First-principles data

- LiPrSb (P4/nmm, no. 129): r²SCAN (remark: 4f levels left out) computed bandgap 0.00 eV
- Cs2NaGaBr6 (Fm-3m, no. 225), cell parameters taken from Cs2NaInBr6: DD-RSH-CAM computed bandgap 4.10 eV
- InAl2Ga2Sb5 (Imm2, no. 44): evGW0@r²SCAN computed bandgap 1.21 eV
- SrSiN2 (Cmce, no. 64): HSE06 computed bandgap 3.81 eV [observed: SrSiN2 (P21/c): band gap = 4.2 eV (powder, diffuse reflectance)]